Pd$_{13}$Si$_{2}$ (P$\bar{1}$) | r²SCAN | shear modulus 36.5 GPa | Young's modulus 102 GPa | Poisson ratio 0.40 | density 10.8 g/cm³ | hydrostatic bulk modulus 158 GPa | universal anisotropy index 2.4
Ge$_{2}$SiSn (Pna2$_{1}$) | r²SCAN | shear modulus 49 GPa | Young's modulus 118 GPa
telluropalladinite (Pd$_{9}$Te$_{4}$) | r²SCAN | shear modulus 29.2 GPa | Young's modulus 80.4 GPa | Poisson ratio 0.38 | density 10.3 g/cm³ | hydrostatic bulk modulus 108 GPa | universal anisotropy index 0.37 [experiment: density = 10.64 g/cm³ (telluropalladinite, calculated from cell, X-ray)]
LiLaGe2 (Pnma) | r²SCAN | shear modulus 44.1 GPa | Young's modulus 106 GPa | Poisson ratio 0.20 | density 5.58 g/cm³ | hydrostatic bulk modulus 55.3 GPa | universal anisotropy index 0.69
Ca$_{4}$Nb$_{2}$O$_{9}$ (P2$_{1}$/c) | r²SCAN | shear modulus 71.2 GPa | Young's modulus 181 GPa | Poisson ratio 0.27 | density 4.25 g/cm³ | hydrostatic bulk modulus 130 GPa | universal anisotropy index 0.03
GdPtAl2 (Cmcm) | r²SCAN | shear modulus 56 GPa | Young's modulus 141 GPa
rhombohedral Ca3SiO5 (R3m) | r²SCAN | shear modulus 54 GPa | Young's modulus 139 GPa [experiment: Ca3SiO5 (phase not stated): Young's modulus = 135 GPa]
La2Ru5Ga9 (I4/mmm) | r²SCAN | shear modulus 79.0 GPa | Young's modulus 200 GPa | Poisson ratio 0.26 | density 8.82 g/cm³ | hydrostatic bulk modulus 140 GPa | universal anisotropy index 0.18
LiUO2(AsO4)·4H2O (P4/n) | r2SCAN+rVV10 | shear modulus 13.6 GPa | Young's modulus 35.7 GPa | Poisson ratio 0.32 | density 3.66 g/cm³ | hydrostatic bulk modulus 30.9 GPa | universal anisotropy index 3.0
MgCoSi (P4/nmm) | r²SCAN | shear modulus 66 GPa | Young's modulus 166 GPa
beta-Mg$_{2}$Si | r²SCAN | shear modulus 51.1 GPa | Young's modulus 119 GPa | Poisson ratio 0.16 | density 2.00 g/cm³ | hydrostatic bulk modulus 58.2 GPa | universal anisotropy index 0.00 [experiment: shear modulus = 47.6 GPa (single crystal, isotropic average of measured single-crystal elastic constants), Young's modulus = 117 GPa, Poisson's ratio = 0.18, density = 2 g/cm³ (293 K, approximate value), bulk modulus = 55 GPa]
La$_{2}$Pd$_{9}$Zr (P4/mmm) | r²SCAN | shear modulus 57.0 GPa | Young's modulus 150 GPa | Poisson ratio 0.31 | density 10.4 g/cm³ | hydrostatic bulk modulus 135 GPa | universal anisotropy index 0.04
PtSiY (Pnma) | r²SCAN | shear modulus 68.0 GPa | Young's modulus 176 GPa | Poisson ratio 0.29 | density 9.28 g/cm³ | hydrostatic bulk modulus 138 GPa | universal anisotropy index 0.27
NbO$_{4}$Ru (I4$_{1}$md) | r²SCAN | shear modulus 100 GPa | Young's modulus 265 GPa
alpha-CrO$_{4}$Sr$_{2}$ (I4/mmm) | r²SCAN | shear modulus 84 GPa | Young's modulus 212 GPa
Ca$_{2}$Ga$_{2}$In$_{3}$ (C2/m) | r²SCAN | shear modulus 24.4 GPa | Young's modulus 62.5 GPa | Poisson ratio 0.28 | density 5.48 g/cm³ | hydrostatic bulk modulus 46.8 GPa | universal anisotropy index 0.54
Sc$_{6}$Te$_{2}$Zn (P$\bar{6}$2m) | r²SCAN | shear modulus 48.2 GPa | Young's modulus 119 GPa | Poisson ratio 0.23 | density 4.88 g/cm³ | hydrostatic bulk modulus 72.8 GPa | universal anisotropy index 0.24
Fe$_{7}$O$_{16}$V$_{3}$ (P1) | r2SCAN+U | shear modulus 66 GPa | Young's modulus 174 GPa
Al$_{3}$Hf$_{2}$Zr$_{2}$ (P6/mmm) | r²SCAN | shear modulus 88.8 GPa | Young's modulus 212 GPa | Poisson ratio 0.19 | density 7.57 g/cm³ | hydrostatic bulk modulus 116 GPa | universal anisotropy index 0.04
Mg2GaAsN4 (I-4) | r²SCAN | shear modulus 84 GPa | Young's modulus 213 GPa
AgBiVO5 (P-1) | r²SCAN | shear modulus 25.0 GPa | Young's modulus 65.6 GPa | Poisson ratio 0.31 | density 6.40 g/cm³ | hydrostatic bulk modulus 56.5 GPa | universal anisotropy index 1.8
AlC$_{2}$NSi$_{2}$ (P3m1) | r²SCAN | shear modulus 172 GPa | Young's modulus 408 GPa
N$_{4}$Ti$_{4}$V (I4/m) | r²SCAN | shear modulus 155 GPa | Young's modulus 378 GPa | Poisson ratio 0.22 | density 5.35 g/cm³ | hydrostatic bulk modulus 224 GPa | universal anisotropy index 0.05
CuMg14ZnO16 (Pmmm) | r²SCAN | shear modulus 122 GPa | Young's modulus 295 GPa | Poisson ratio 0.21 | density 4.03 g/cm³ | hydrostatic bulk modulus 169 GPa | universal anisotropy index 0.24